Simulation summary

| Crystal | Space group | System | Theory | Remark | Result | expt. |
|---|---|---|---|---|---|---|
| Mn₂NbB₄ | Immm | - | r²SCAN | - | mean Bader atomic volume of niobium 10.7 Å^3; mean Bader atomic volume of manganese 9.4 Å^3; mean Bader atomic volume of boron 8.1 Å^3 | - |
| AgAl5 | P-1 | - | optB86b-vdW | - | density of electronic states g(E) within roughly 0.2 eV on either side of the Fermi level 0.337 states/eV per atom | - |
| MnFe3Si4 | R3 | +1.6% biaxial strain in the (0001) plane | GGA-PBEsol | doubtful: the smearing may have much effect on the result | highest spin magnetic moment among all atomic sites 0.550 μ_B | - |
| Hf₂SSe₃ | Pm | - | r2SCAN+rVV10 | - | me* 0.50 m_e | - |
| Cu₄Lu₃Si₄ | Immm | - | r²SCAN | - | bulk modulus B0 122 GPa | - |
| SnSb₂Te₄ | R3̄m | -2.4% biaxial strain in the (0001) plane | LDA | without LO-TO splitting | ω_max(Γ) 172 cm⁻¹ | unstrained SnSb2Te4 (R-3m): highest zone-centre phonon 160.9 cm⁻¹ (Raman scattering) |
| Ag₂TeI₆ | P3̄1m | two-dimensional crystal, 2 layers | PET-OMat-S+D3(BJ) (machine-learned potential) | - | cleavage energy 0.2 J/m² | - |
| Li5PS | P4/mmm | - | PBEsol+D3(BJ) | - | average volume per atom 13 Å3/atom | - |
| IrRuBaSi₂ | I4̄m2 | - | r²SCAN | - | modulus of rigidity 60.8 GPa; modulus of elasticity 145 GPa; Poisson's ratio ν 0.19; D_calc 7.94 g/cm³; incompressibility K 65.8 GPa; universal elastic anisotropy (AU) 1.3 | - |
| TaRuSi | P-62m | - | r²SCAN | - | N_5d(EF) of Ta in states/(eV·Ta atom) 1.05; N_4d(EF) of Ru in states/(eV·Ru atom) 0.80; N_3p(EF) of Si in states/(eV·Si atom) 0.17 | - |
| molybdenum borocarbide | Cmcm | - | GGA-PBEsol | - | D_calc 8.76 g/cm³; energy above the convex hull of competing phases 52 meV atom⁻¹; electronic DOS g(EF) 0.36 per eV per atom | density 8.74 g/cm³ (from unit cell) |
| (112)-oriented GaMnGe surface | P4/nmm | - | r²SCAN | - | WF 4.3 eV | - |